## U₂N₂S (space group No. 164)
DFT-HSE06 results
calculated band gap: 1.07 eV

## rubidium monouranate (Rb₂UO₄) (space group No. 139)
DFT-r2SCAN results
energy of formation: -2.84 eV per atom
experimental value: formation enthalpy -1923 kJ/mol, or -2.847 eV/atom (298.15 K, solution calorimetry)

## Rb₂SrNpTe₄ (space group No. 10)
r2SCAN+rVV10 results
electrons per atom (filled shells, Rb 4p): 6.0
band centre from the valence band top (filled shells, Rb 4p): -11.01 eV
electrons per atom (filled shells, Np 6d): 2.3
electrons per atom (filled shells, Np 5f): 4.0
band centre from the valence band top (filled shells, Np 5f): -1.13 eV
electrons per atom (filled shells, Te 5s): 1.8

## C26H24N2O10S2Zn (space group P-1)
r2SCAN+rVV10 results
nearest neighbours (Zn–O): 2.03 Å

## Cu₂CdSnSe₂Te₂ (space group No. 42)
DFT-r2SCAN results
volume: 27.3 Å³ per atom

## YHf4Ni5 (space group P4/mmm)
DFT-PBEsol results
volume: 16.0 Å³ per atom

## Sr2FeH6 (space group Fm-3m)
DFT-r2SCAN results
shear modulus: 37.5 GPa
Young's modulus: 91.6 GPa
Poisson ratio: 0.22
density: 3.88 g/cm³
hydrostatic bulk modulus: 54.9 GPa
universal anisotropy index: 0.16

## LaAgZnF6 (space group P42nm)
DFT-r2SCAN results
remark: has imaginary modes
most imaginary phonon frequency: -39 cm-1
highest phonon frequency: 498 cm-1

## CsTl₂NbSe₄ (space group No. 121)
TPSS results
volume: 35.3 Å³ per atom

## InAlN₂ (space group No. 26), Sn_{In} defect
DFT-HSE06 results
transition level above valence band (+1/0): 2.48 eV
transition level below conduction band (+1/0): 0.03 eV

## LiNbO3-type magnesium metasilicate
HSE06+BSE results
binding energy of the lowest direct exciton: 0.724 eV
energy of the lowest bright exciton: 6.858 eV
refractive index at 589 nm with excitons: 1.794
experimental value: MgSiO3 (enstatite (orthorhombic)): refractive index 1.65 (at 589 nm, single value)

## HfZr₂Pd (space group No. 123)
DFT-r2SCAN results
electrons outside the atoms per formula unit: 0.17

## Sr₂Zn₆Ge₃ (space group No. 189)
DFT-r2SCAN results
shear modulus: 44.2 GPa
Young's modulus: 107 GPa
Poisson ratio: 0.22
density: 5.97 g/cm³
hydrostatic bulk modulus: 63.2 GPa
universal anisotropy index: 0.13

## C₂H₈N₁₀O₄ (space group No. 14)
r2SCAN+rVV10 results
energy above hull: 495 meV/atom
cohesive energy: 3.98 eV/atom
density: 1.99 g/cm³

## Mg₃MnO₄ (space group No. 221)
DFT-HSE06 results
volume: 9.7 Å³ per atom

## Cs₂Ca₂US₆ (space group No. 12)
r2SCAN+rVV10 results
calculated least direct gap: 1.33 eV
calculated band gap with spin-orbit coupling: 1.18 eV